Within r²SCAN + SOC, Mg3BiN in Pm-3m (remark: The undoped crystal's own electrons and holes change the coefficient by 10 μV/K or more up to 10¹⁸ per cm³ at 900 K, and the second set's often at heavier doping and lower temperature too. Those values hang on the gap, and on giving electrons and holes the same relaxation time. r2SCAN usually makes a gap too narrow. HSE06 gives these bands a gap of 0.80 eV) is found to have a Seebeck coefficient at zero doping and 600 K with 1/τ(E) ∝ DOS(E) of -45 μV/K and a Seebeck coefficient at zero doping and 900 K with 1/τ(E) ∝ DOS(E) of -62 μV/K.
Sr4PSe2Cl in I4/mmm was studied in r²SCAN+rVV10, where its phosphorus electric field gradient (Vzz) equals -1.99 ×10²¹ V/m², its P-site field-gradient asymmetry parameter equals 0.00, its selenium electric field gradient (Vzz) equals 1.51 ×10²¹ V/m², its Se-site field-gradient asymmetry parameter equals 0.00, its chlorine electric field gradient (Vzz) equals 0.162 ×10²¹ V/m² and its Cl-site field-gradient asymmetry parameter equals 0.00.
Within DFT (r2SCAN), tetragonal CaY4Zn5 in P4/mmm is found to have a 4d orbital population per Y atom (occupied states) of 2.6, a centroid of the occupied Y 4d PDOS (EF = 0) of -1.72 eV, a 3d orbital population per Zn atom (occupied states) of 9.9 and a centroid of the occupied Zn 3d PDOS (EF = 0) of -7.18 eV.
YAuZn11 in C2/m was studied in DFT (r2SCAN), where its E_f equals -0.24 eV per atom.
Within r²SCAN+U, monoclinic Sr2MnNbO6 in C2/c is found to have a dNN(Nb–O) of 1.91 angstrom, a dNN(Mn–O) of 1.94 angstrom and a dNN(Sr–O) of 2.56 angstrom.
Within hybrid DFT (HSE06), orthorhombic mercuric sulfate in Pmn2_1 is found to have an E_f of -1.07 eV per atom. Experimentally, HgSO4 (Pmn21) has a formation enthalpy of -704.2 kJ/mol (orthorhombic, 298 K).
Within r²SCAN with HSE06 band edges, C incorporated on the O sublattice (C_O) in monoclinic zirconium dioxide in P2_1/c (site 4e at 0.43 0.17 0.66, in the growth that favours it most) (remark: further charges may be stable) is found to have a formation energy with the Fermi level at midgap of 3.41 eV.
Within DFT (r2SCAN), monoclinic Ca3Y2ScSe6 in C2/m is found to have a bandwidth of hyperbolic dispersion of 0.09 eV and an absorptive part ε2 of the interband dielectric function averaged from 800 to 2500 nm of 3.5.
Within r²SCAN+rVV10, orthorhombic MgNi2Bi4 in Cmcm is found to have a shear modulus of 20.4 GPa, a tensile modulus of 52.8 GPa, a Poisson's ratio (μ) of 0.29, a calculated density of 9.69 g/cm^3, a bulk modulus B of 40.6 GPa and a universal anisotropy index A^U of 1.9.
Within DFT (r2SCAN), orthorhombic HoNiC2 in Amm2 is found to have an average linear thermal expansivity at T = 300 K of 7.8 ×10⁻⁶ K⁻¹, a mean αL (300–1000 K) of 8.9 ×10⁻⁶ K⁻¹, a fully quasi-harmonic thermal expansion coefficient at 300 K of 8.0 ×10⁻⁶ K⁻¹, a Grüneisen parameter γ at 300 K of 1.40, a thermal pressure coefficient at 300 K of 3.7 MPa/K and a ΔVZP/V_static of 0.64 % of volume.
Within DFT (PBEsol), trigonal Mn3Co4Sn2 in P-3m1 is found to have a calculated density of 9.213 g/cm^3, a nearest-neighbor distance averaged over all atoms of 2.506 angstrom, a lattice parameter along the a axis of 4.140 angstrom, a lattice constant c of 7.746 angstrom and a mean bond length between the Mn site and its 14 nearest neighbours of 2.720 angstrom.
rhombohedral ordered In0.6Ga0.2Al0.2N in R3m (+1.5% biaxial strain in the (10-10) plane) was studied in hybrid DFT (HSE06), where its computed band gap equals 1.13 eV.
orthorhombic ordered SnSe0.5S0.5 in Pmn2_1 was studied in HSE06 + SOC, where its undoped conductivity σ along lattice vector a divided by scattering time τ at 600 K equals 0.00061 ×10¹⁸ per Ω m s, its undoped conductivity σ along lattice vector a divided by scattering time τ at 900 K equals 0.027 ×10¹⁸ per Ω m s, its ratio of b-axis electrical conductivity to relaxation time at 600 K without doping equals 0.00016 ×10¹⁸ per Ω m s, its ratio of b-axis electrical conductivity to relaxation time at 900 K without doping equals 0.0096 ×10¹⁸ per Ω m s, its relaxation-time-normalized electrical conductivity of the undoped crystal parallel to the c axis at 600 K equals 0.00047 ×10¹⁸ per Ω m s and its relaxation-time-normalized electrical conductivity of the undoped crystal parallel to the c axis at 900 K equals 0.020 ×10¹⁸ per Ω m s.
carbon dioxide-III in Cmce (+2.25% biaxial strain in the (010) plane) was studied in rVV10 (remark: without LO-TO splitting), where its highest-frequency Γ mode without LO–TO splitting equals 2294 1/cm. As measured, CO2 (alpha-CO2 (cubic), Pa-3) has a highest zone-centre phonon of 2344 cm⁻¹ (film, 65 K, infrared transmission spectroscopy).
monoclinic CsCuScCl5 in C2/c was studied in hybrid DFT (HSE06), where its computed smallest direct band-gap energy Eg,dir equals 3.14 eV and its computed energy gap including spin-orbit interaction equals 3.10 eV.
Within hybrid DFT (HSE06), Cl incorporated on the O sublattice (Cl_O) in monoclinic indium niobate in P2/c (site 4g at 0.24 0.12 0.6) is found to have a zero-phonon energy for hole capture at a centre of charge 0 of 4.02 eV, a lattice reorganization energy λ (h⁺ capture, initial q = 0) of 0.96 eV, a mean phonon energy of the q → q + 1 hole-capture transition with q = 0 of 74 meV, a lower-bound Huang-Rhys factor for capture of a hole by the defect with charge 0 of 12.8, a classical barrier ΔEb for non-radiative hole capture in the 0 charge state of 2.46 eV and an emission peak energy for radiative hole capture in charge state 0 of 3.07 eV.
Within DFT (r2SCAN), monoclinic Dy3Sc2S7 in C2/m is found to have an E_f of -2.33 eV per atom.
alpha-As2Te3 in C2/m was studied in r²SCAN + SOC (remark: The undoped crystal's own electrons and holes change the coefficient by 10 μV/K or more up to 10¹⁹ per cm³ at 600 K and up to 10²⁰ at 900 K, and the second set's often at heavier doping and lower temperature too. Those values, of which some even have their sign reversed, hang on the gap, and on giving electrons and holes the same relaxation time. r2SCAN usually makes a gap too narrow. HSE06 gives these bands a gap of 0.58 eV), where its electrical conductivity per relaxation time σ/τ of the undoped material at 300 K equals 0.0011 ×10¹⁸ per Ω m s, its electrical conductivity per relaxation time σ/τ of the undoped material at 600 K equals 0.17 ×10¹⁸ per Ω m s and its electrical conductivity per relaxation time σ/τ of the undoped material at 900 K equals 1.2 ×10¹⁸ per Ω m s.
Ag2SeS3 in Cc was studied in DFT (r2SCAN), where its vibrational free energy at 50 K equals 28 meV atom⁻¹, its vibrational free energy at 100 K equals 21 meV atom⁻¹, its vibrational free energy at 200 K equals -4 meV atom⁻¹, its vibrational free energy at 298 K equals -40 meV atom⁻¹, its vibrational free energy at 600 K equals -193 meV atom⁻¹ and its vibrational free energy at 1000 K equals -455 meV atom⁻¹.
La2InBi4 in P-4m2 was studied in r²SCAN+rVV10, where its ε′(633 nm) equals 7.6 and its imaginary relative permittivity (2nk) at 633 nm equals 20.
monoclinic Zn3Al24O40 in Cm was studied in DFT (r2SCAN), where its shear modulus equals 102 GPa, its tensile modulus equals 263 GPa, its Poisson's ratio (μ) equals 0.28, its calculated density equals 3.92 g/cm^3, its bulk modulus B equals 202 GPa and its universal anisotropy index A^U equals 0.92.
triclinic C14H13AgN2O10 in P-1 was studied in r²SCAN+rVV10 shifted to the HSE06 gap, where its static refractive index n(0) equals 1.75, its ε_inf equals 3.05, its real part of the complex refractive index at 589 nm equals 1.79, its long-wavelength refractive-index anisotropy equals 0.255, its birefringence at a wavelength of 589 nm equals 0.284 and its Abbe number (νd) equals 25.
orthorhombic LiInSnO4 in Imma was studied in hybrid DFT (HSE06), where its computed smallest direct band-gap energy Eg,dir equals 3.89 eV, its computed energy gap including spin-orbit interaction equals 3.87 eV and its computed Eg^dir (with SOC) equals 3.89 eV.
Within DFT (r2SCAN), orthorhombic Y6RuZn5 in Cmmm is found to have a reflectance (λ = 450 nm) of 48 %, a reflectance (λ = 550 nm) of 49 %, a reflectance (λ = 633 nm) of 47 % and a reflectance (λ = 650 nm) of 47 %.
Within DFT (r2SCAN), monoclinic Mg4Ni2Ga3 in C2/m is found to have an ε2 at 0.5 eV excluding the intraband (Drude) term of 84, an ε2 at 0.75 eV excluding the intraband (Drude) term of 47, an ε2 at 1 eV excluding the intraband (Drude) term of 39, an ε2 at 1.25 eV excluding the intraband (Drude) term of 30, an ε2 at 1.5 eV excluding the intraband (Drude) term of 23 and an ε2 at 2 eV excluding the intraband (Drude) term of 17.
hexagonal MgMoN2 in P6_3/mmc was studied in hybrid DFT (HSE06), where its E_f equals -0.94 eV per atom.
Within hybrid DFT (HSE06), the monoclinic Na6(PO4)2·H2O(001) surface in C2/c (O-terminated, with Na beneath, from the bulk band edges) is found to have a surface ionization potential of 6.51 eV.
BaLaCuTe3 in Pnma was studied in r²SCAN+rVV10, where its magnitude of e²qQ/h at the La site equals 6.96 MHz, its maximum lanthanum nuclear quadrupole resonance (NQR) frequency equals 1.43 MHz, its copper electric field gradient (Vzz) equals -0.96 ×10²¹ V/m², its Cu-site field-gradient asymmetry parameter equals 0.04, its magnitude of e²qQ/h at the Cu site equals 5.13 MHz and its maximum copper nuclear quadrupole resonance (NQR) frequency equals 2.56 MHz.
Within DFT (r2SCAN), the orthorhombic SrLaAl3O7(131) surface in Cmm2 is found to have a specific surface energy of 1.48 J/m².
orthorhombic Ba3Zn4Ge4 in Immm was studied in DFT (r2SCAN), where its dNN(Zn–Ge) equals 2.51 angstrom and its dNN(Ba–Zn) equals 3.38 angstrom.
triclinic C14H15ClN2OPd in P-1 was studied in r²SCAN+rVV10, where its oxygen electric field gradient (Vzz) equals 20.8 ×10²¹ V/m², its O-site field-gradient asymmetry parameter equals 0.74, its magnitude of e²qQ/h at the O site equals 12.9 MHz, its maximum oxygen nuclear quadrupole resonance (NQR) frequency equals 3.55 MHz, its chlorine electric field gradient (Vzz) equals 8.56 ×10²¹ V/m² and its Cl-site field-gradient asymmetry parameter equals 0.30.
hexagonal Ca3Ge(SO4)2(OH)6·3H2O in P6_3/mmc was studied in DFT (r2SCAN), where its static dielectric constant equals 6.1.